Compound	Space group	lab value	Method	Cell volume per atom [Å3/atom]
BeLiP	P4/nmm, no. 129	volume 13.15 Å³/atom (diffraction)	DFT-PBE	13.0